crystal; symmetry; system; theory; remark; result; lab value
Sc4As2TeSe; P2/m; -; r²SCAN; -; "avg. Bader charge (Sc) 1.63 e; avg. Bader charge (As) -1.86 e; avg. Bader charge (Te) -1.34 e; avg. Bader charge (Se) -1.44 e"; -
Al3MgCa4; Pbcm; -; r²SCAN; -; "Ca 3d partial density of states at the Fermi level per eV per Ca atom 0.34; Al 3p partial density of states at the Fermi level per eV per Al atom 0.30"; -
Nb2Ta5Ti; I4/mmm; neutral Ta on the Nb site (Ta_{Nb}), supercell size: 32 atoms; WC; -; average DOS within approximately ±0.4 eV of the Fermi level 1.431 states/eV per atom; -
Ti2CGe MAX phase; P63/mmc; +1.5% isotropic strain within the (10-10) plane; r²SCAN; -; "cell parameter along the c axis 13.09 Å; density 5.516 g/cm3; mean NN distance 2.277 Å; shortest C nearest-neighbour distance 2.115 Å; longest C–neighbour distance in the first coordination sphere 2.139 Å; εzz (z normal to the (10-10) plane) -0.875 %"; "unstrained Ti2CGe (H-phase, P63/mmc): density = 5.64 g/cm³ (X-ray density, X-ray diffraction); unstrained Ti2CGe (P63/mmc): c = 12.93 Å (powder)"
kesterite CZTSe; I-4; Fe incorporated on the Sn sublattice (Fe_{Sn}), defect formation energy minimized over growth conditions; r2SCAN with HSE06 band edges; further charges may be stable; "defect formation energy ΔHD,q (q = -1, EF = EV) 1.05 eV; defect formation energy ΔHD,q (q = -2, EF = EV) 2.37 eV"; -
YIr2/Si (110) stack; -; -; r2SCAN with HSE06 band edges; this method failed its lab check; "electron Schottky barrier 0.55 eV; hole Schottky barrier 0.57 eV"; -
Rb2LiCuCl6; Fm-3m; -; r²SCAN; -; "formation energy relative to the convex hull 30 meV/atom; cohesive energy (E_coh) 3.02 eV atom⁻¹; density 3.14 g/cm3"; -
NbS2; R-3m; -; r2SCAN+D4; -; theoretical energy band gap 0.00 eV; NbS2 (P63/mmc): band gap = 0 eV (a metal, no gap)
AuPd4Co; Pmmm; -; r²SCAN; -; density of states at the Fermi energy 0.67 per eV per atom; -
In4Bi2S9; P-3c1; S interstitial (S_{i}); r2SCAN with HSE06 band edges; further charges may be stable; "ZPL (e⁻ capture at q = +2) 1.10 eV; lattice relaxation energy for electron capture by the +2 charge state 0.98 eV"; -
La3CoSn2; Pnma; -; r²SCAN; -; "net magnetization 0.006 T; P(EF) -60 %"; -
MgCrP4O12; C2/c; -; r2SCAN+U; -; "Pugh's ratio B/G 1.74; longitudinal sound velocity 6.32 km s⁻¹; transverse elastic wave velocity vt 3.61 km s⁻¹; Debye velocity 4.01 km s⁻¹; TD 520 K; minimum phonon thermal conductivity 1.4 W m-1 K-1"; -
CdMgEuAs2; P3m1; -; r²SCAN; -; μ_Eu 6.87 μ_B; -
WTi2O6; Cm; -; r2SCAN+U; -; heat of formation -2.85 eV atom⁻¹; -
InHTe; C2/m; -; r2SCAN+rVV10; -; "closest H–H contact distance 0.75 Å; closest In–In contact distance 2.77 Å; nearest-neighbour In–Te distance 2.85 Å"; -
GaZr3; P63/mmc; -; HSE06; -; lowest Γ-point phonon frequency excluding acoustic modes (imaginary reported as negative) 104.5 cm-1; -
AgSiBO4; I-4; at 300 K; r²SCAN; -; "third-order anharmonic force in classically sampled thermal configurations as a percent of the harmonic force 13; 4ph percentage of the scattering rate of heat-carrying modes 9; wave-like tunneling share of κL in percent 3"; -
perovskite TaThN3; -; -; r²SCAN; -; "avg. Bader vol. (Th) 19.2 Å^3; avg. Bader vol. (Ta) 8.7 Å^3; avg. Bader vol. (N) 12.8 Å^3"; -
Ni6Sr2B; Fm-3m; -; r²SCAN; -; heat of formation 0.15 eV atom⁻¹; -
BeCuGaS3; Cc; -; MS1; -; theoretical direct band gap 2.014 eV; -
RbNbO3; P4mm; -; r²SCAN; -; "vibrational free energy F_vib at T = 50 K 58 meV/atom; vibrational free energy F_vib at T = 100 K 56 meV/atom; vibrational free energy F_vib at T = 200 K 42 meV/atom; vibrational free energy F_vib at T = 298 K 21 meV/atom; vibrational free energy F_vib at T = 600 K -83 meV/atom; vibrational free energy F_vib at T = 1000 K -277 meV/atom"; -
Zn6Cu8Rh; R-3; -; r²SCAN; -; product of resistivity and electron mean free path along the least favourable axis 12.5 ×10⁻¹⁶ Ω m²; -
pyrite-type platinum pernitride; -; Bi incorporated on the Pt sublattice (Bi_{Pt}), 1 of 8 replaced; r²SCAN; doubtful: the moment doesn't fit the electron count, so bands are partly filled on this k-mesh; "total spin magnetic moment of the cell 0.812 μ_B; maximum local spin moment 0.067 μ_B"; -
orthorhombic Si2N2O (110) on an orthorhombic Ca2Sn (100) substrate; -; -; r2SCAN+rVV10 with HSE06 band edges; -; "Ev(Si2N2O) - Ev(Ca2Sn) -3.95 eV; Ec(Si2N2O) - Ec(Ca2Sn) 2.32 eV"; -
Ga2InRhSc4; R-3m; -; r²SCAN; -; "lightness (L*) 73; a* coordinate in CIELAB color space 2; CIE b* -1; C* 2"; -
HgPdLa; P-62m; -; PBEsol + spin-orbit coupling; -; "plasma frequency along the a axis 2.7 eV; ωp (E ∥ c) 4.1 eV"; -
Pd3FeB4; Pmm2; -; LDA; -; "average DOS within approximately ±0.2 eV of the Fermi level 0.426 states/eV per atom; near-EF spin polarization -9.71 %; maximum local spin moment 0.660 μ_B"; -
orthorhombic Ba3P4 (110) on tetragonal PrOCl (001); -; -; r2SCAN+rVV10; -; "separation work 0.37 J/m2; minimum interfacial distance 3.05 Å; potential step due to the interface dipole -0.72 eV"; -
CuRh3Y4; P4/mmm; -; r²SCAN; -; "shear modulus G 33.3 GPa; Young's modulus (Y) 90.3 GPa; Poisson's coefficient ν 0.35; density 7.50 g/cm3; bulk modulus B 104 GPa; elastic anisotropy index Aᵁ 0.06"; -
ZnPd2Mg6; P-3m1; -; r²SCAN; -; "real permittivity ε′ at 633 nm -17; dielectric loss factor ε″ at 633 nm wavelength 20"; -
Ta2MoCo; P4/mmm; -; r²SCAN; -; "net magnetization 0.23 T; P(EF) 60 %"; -
Sb5AlN3P3; P3m1; on the lattice of In5AlN3P3; r²SCAN; without LO-TO splitting; highest phonon wavenumber at q = 0 (without LO–TO splitting) 658 cm-1; -